Calculated properties

With LDA, we obtain for Al2PAs (space group P-4m2) (+3% biaxial strain in the (001) plane) a volume of 21.7 Å³/atom.

With r2SCAN+rVV10, we obtain for AlCuHgI6 (space group C2, #5) a volume of 41.8 Å³/atom.

With PBEsol, we obtain for KO3Ta (space group Pm-3m, #221) (at a pressure of 10 GPa) a volume of 12.2 Å³/atom. In the lab, KO3Ta (Pm-3m) at ambient pressure shows a volume of 12.69 Å³/atom (298 K, diffraction).

With r2SCAN, we obtain for Tm2AgIn (space group P4/mmm) a volume of 23.9 Å³/atom.